[HSE12+SOC] cubic Nb3Rh [Pm-3n, #223], +1.5% biaxial strain parallel to (001): calculated energy gap = 0.00 eV [observed: unstrained Nb3Rh (Pm-3n): band gap = 0 eV (a metal, no gap)]